Calculated properties

Cl11CsHg5 (C2/m) was studied in r2SCAN+rVV10 shifted to the HSE06 gap, where its refractive index at 589 nm (at 5° from a) equals 1.85, its refractive index at 589 nm (along b) equals 1.86 and its refractive index at 589 nm (nearly perpendicular to the ab plane) equals 2.11.

Cu3Ni2Zr (P6/mmm) was studied in SOGGA, where its lowest optical phonon at the zone centre (negative if imaginary) equals 37.75 cm⁻¹.

Al3Co3Cu (R3m) (under uniaxial strain of +3% in the [0001] direction) was studied in HSE06, where its density of states within about 0.2 eV of the Fermi level equals 0.334 states/eV per atom, its spin polarisation near the Fermi level equals -26.52 % and its largest spin moment on one atom equals 2.091 μB.

InOSc2 (P63/mmc) (temperature: 300, grain: 20, mass of: In, mass: 60.0) was studied in Boltzmann equation in r2SCAN, with In's mass set to 60 (remark: without scattering by electrons; metallic, and in good metals electrons carry most of the heat; the lattice part leaves out scattering by electrons, so may be too high), where its lattice thermal conductivity along b at 300 K by the Boltzmann equation in r2SCAN, with one element's mass changed equals 13.63 W/(m K), its lattice thermal conductivity along c at 300 K by the Boltzmann equation in r2SCAN, with one element's mass changed equals 8.49 W/(m K) and its mean lattice thermal conductivity in grains of 20 nm at 300 K by the Boltzmann equation in r2SCAN, with one element's mass changed equals 5.22 W/(m K).

Within r2SCAN+U, Na3Cr3TiO8 (R-3m) is found to have a formation energy of -2.5 eV/atom.

Within r²SCAN, Ga8Ge (Fmmm) is found to have a states at the Fermi level per eV per atom of its element (Ga 4s) of 0.090, a states at the Fermi level per eV per atom of its element (Ga 4p) of 0.28, a states at the Fermi level per eV per atom of its element (Ge 4s) of 0.062 and a states at the Fermi level per eV per atom of its element (Ge 4p) of 0.40.

AuIBr3 (P1) was studied in r2SCAN+rVV10, where its plasma frequency equals 0.35 eV, its rms Fermi velocity equals 1.54 ×10⁵ m/s, its resistivity times mean free path equals 727 ×10⁻¹⁶ Ω m², its lowest plasma frequency equals 0.21 eV, its highest plasma frequency equals 0.49 eV and its resistivity times mean free path along best axis equals 450 ×10⁻¹⁶ Ω m².

Hf (P6/mmm) was studied in r²SCAN, where its nearest neighbours (Hf–Hf) equals 2.87 Å.

Ba3O6V (Cmc21) was studied in r²SCAN, where its energy above hull equals 99 meV/atom, its cohesive energy equals 5.59 eV/atom and its density equals 4.69 g/cm³.

Within r²SCAN, Zn2SnO4 (P4122) is found to have a mean on site force constant (Zn) of 150 N/m, a mean on site force constant (Sn) of 438 N/m and a mean on site force constant (O) of 206 N/m.

AlCa2Cu3 (P63/mmc) was studied in r²SCAN, where its shear modulus equals 35.1 GPa, its Young's modulus equals 89.5 GPa, its Poisson ratio equals 0.27, its density equals 4.57 g/cm³, its hydrostatic bulk modulus equals 66.0 GPa and its universal anisotropy index equals 0.06.

Within r²SCAN, Ba3CuO9Sb2 (Cmc21) is found to have a bulk over shear modulus of 1.93, a longitudinal sound speed of 5.47 km/s, a transverse sound speed of 3.03 km/s, a mean sound speed of 3.37 km/s, a Debye temperature of 416 K and a minimum lattice thermal conductivity of 1.1 W/(m K).

Ge5La5Pt2 (C2/m) was studied in r²SCAN, where its formation energy equals -1.0 eV/atom.

Within r²SCAN, Sr2Rh3AgSn4 (P-4m2) is found to have an electrons per atom (filled shells, Rh 4d) of 8.6, a band centre from the Fermi level (filled shells, Rh 4d) of -2.20 eV, an electrons per atom (filled shells, Ag 4d) of 9.8, a band centre from the Fermi level (filled shells, Ag 4d) of -5.48 eV, an electrons per atom (filled shells, Sn 5s) of 1.5 and a band centre from the Fermi level (filled shells, Sn 5s) of -7.70 eV.

cubic InAs (110)/cubic CoCr2O4 (110) was studied in r2SCAN+rVV10 with HSE06 band edges, where its valence offset (film less substrate) equals 1.50 eV and its conduction offset (film less substrate) equals -2.06 eV.

Within r²SCAN, Sc2Fe3Rh (P63/mmc) is found to have a wavelength (dip in reflectance) of 550 nm and a reflectance (dip in reflectance) of 50 %.

SnSr4Te5 (I4/mmm) (under uniaxial strain of +1.5% in the [001] direction) was studied in HSE06, where its calculated band gap equals 1.2 eV.

Within optB88-vdW, Hf2S6Sn (P-31m) is found to have a hole mass (harmonic mean over directions) of 0.883 m_e.

Within PBE, rock-salt YS (Fm-3m) is found to have an isotropic shear modulus of 43.4 GPa, an isotropic Young's modulus of 113 GPa, an isotropic Poisson's ratio of 0.301, an elastic constant C11 of 229 GPa, an elastic constant C12 of 27.5 GPa and an elastic constant C13 of 27.5 GPa. When YS (Fm-3m) is measured, the shear modulus is 48.88 GPa (NaCl type, polycrystal), the Young's modulus is 125.5 GPa (single crystal, isotropic average of ultrasonic single-crystal elastic constants), the Poisson's ratio is 0.284 (single crystal, isotropic average of ultrasonic single-crystal elastic constants), the C11 is 250 GPa and the C12 is 20 GPa.

Within r2SCAN+rVV10, Ba2Br2O (Ibam) is found to have an energy above hull of 0.0 meV/atom, a cohesive energy of 4.80 eV/atom and a density of 4.83 g/cm³.

Within r2SCAN with HSE06 band edges, barium on the rubidium site (Ba_Rb) in H4Rb2Zn (Pnma) (4c position, (x, y, z) = (0.02, 0.25, 0.18)) (remark: further charges may be stable) is found to have a unpaired electrons (charge +1) of 0.00 and a unpaired electrons (charge 0) of 1.

Co3Nb2Pt4 (C2/m) was studied in r²SCAN, where its elastic constant (C11) equals 407 GPa, its elastic constant (C12) equals 169 GPa, its elastic constant (C13) equals 148 GPa, its elastic constant (C22) equals 305 GPa, its elastic constant (C23) equals 199 GPa and its elastic constant (C33) equals 345 GPa.

Au3GeLa2 (Pmm2) was studied in r²SCAN, where its resistivity times mean free path along worst axis equals 37.1 ×10⁻¹⁶ Ω m².

P63mc GaN(11-20) on R-3c NaNO3(10-11) was studied in r2SCAN+rVV10, where its work of separation equals 0.561 J/m², its shortest distance across equals 2.04 Å and its interface dipole equals 1.18 eV.